We ran DFT-PBEsol on CrMn2Ni (Fm-3m) (remark: doubtful; without LO-TO splitting) and found that its highest optical phonon frequency at Γ is 259 cm-1.
When 1T-PdSe2 (+2% strain along [0001], no Poisson relaxation) is calculated with DFT-PBEsol (remark: without LO-TO splitting), the highest optical phonon frequency at Γ is 224 cm-1. Experimentally, unstrained PdSe2 (orthorhombic puckered pentagonal layered, Pbca) has a highest zone-centre phonon of 271.5 cm⁻¹ (300 K, Raman).